DFT results

We ran r2SCAN+U on BaNi(SeO3)2 (R-3) and found that its max. atomic moment is 1.72 Bohr magnetons, its net magnetization is 0.00 T and its min(E_non-FM) − E_FM is -5 meV per magnetic atom. We ran r2SCAN+U on Cu2SiO4 (R-3, #148) and found that its max. atomic moment is 0.73 Bohr magnetons, its net magnetization is 0.00 T and its min(E_non-FM) − E_FM is -2 meV per magnetic atom. When blossite (copper(II) pyrovanadate) is calculated with r2SCAN, the max. atomic moment is 0.65 Bohr magnetons, the net magnetization is 0.00 T and the min(E_non-FM) − E_FM is -10 meV per magnetic atom. Experimentally, it has an ordered moment of 0.93 μB (for Cu, neutron diffraction). When U2PdGa3 (P63/mmc, #194) is calculated with r2SCAN (remark: the magnetic order is undecided), the max. atomic moment is 1.67 Bohr magnetons, the net magnetization is 0.00 T, the magnitude of the spin polarization at the Fermi level is 0.00 % and the min(E_non-FM) − E_FM is -4 meV per magnetic atom. We ran HSE06 on gadolinium aluminate perovskite and found that its max. atomic moment is 6.87 Bohr magnetons, its net magnetization is 0.00 T and its min(E_non-FM) − E_FM is -1 meV per magnetic atom. Measurements on GdAlO3 (Pnma) find an ordered moment of 6.1 μB (for Gd, below 0.83 of the Néel temperature, neutron diffraction). When WSiO4 (Cmcm, #63) is calculated with r2SCAN+U, the max. atomic moment is 0.90 Bohr magnetons, the net magnetization is 0.00 T and the min(E_non-FM) − E_FM is -53 meV per magnetic atom. When Mg2ZrCrC2N2 (P63/mmc) is calculated with r2SCAN, the max. atomic moment is 1.29 Bohr magnetons, the net magnetization is 0.00 T, the magnitude of the spin polarization at the Fermi level is 0.00 % and the min(E_non-FM) − E_FM is -140 meV per magnetic atom. We ran r2SCAN on Mn2Au5 (C2/m) and found that its max. atomic moment is 4.28 Bohr magnetons, its net magnetization is 0.00 T, its magnitude of the spin polarization at the Fermi level is 0.00 % and its min(E_non-FM) − E_FM is -21 meV per magnetic atom. When Ni6Ir (C2, #5) is calculated with r2SCAN, the max. atomic moment is 0.88 Bohr magnetons, the net magnetization is 0.80 T, the magnitude of the spin polarization at the Fermi level is 61 % and the min(E_non-FM) − E_FM is 21 meV per magnetic atom.